Calculated properties

With r2SCAN, we obtain for SrTmPb in I4/mmm (remark: 4f moments left out) a magnetization M of 0.00 μB per atom.

Calculations on an atomically thin sheet of ordered PtS0.5Se1.5 in Pm (2 layers) with r²SCAN+D3(BJ) yield a cleavage energy of 0.46 J/m².

With PBE, we obtain for cubic BaCl2 in Fm-3m a calculated E_gap of 5.52 eV.

With r2SCAN, we obtain for hcp Y in P63/mmc (at 3 GPa) a cell volume per atom of 31.3 Å^3/atom. As measured, Y (P63/mmc) at ambient pressure has a volume of 33.01 Å³/atom (diffraction).

Calculations on Sc2InAlN4 in Cmmm with mBJ (remark: doubtful) yield an effective mass of electrons of 0.45 m_0.

Calculations on RbTmS2 in R-3m with PBE (remark: 4f moments left out) yield a magnetization M of 0.00 μB per atom.

Calculations on TaOsSb in F-43m with r2SCAN yield a theoretical density of 13.78 g/cc and an atomisation energy per atom of 6.55 eV per atom.

With r2SCAN, we obtain for LuZnAl in P63mc a theoretical density of 7.68 g/cc, a decomposition energy ΔEd (compound minus competing phases) of -8 meV/atom, an atomisation energy per atom of 3.62 eV per atom and an electronic density of states at the Fermi level N(EF) of 0.19 per eV per atom.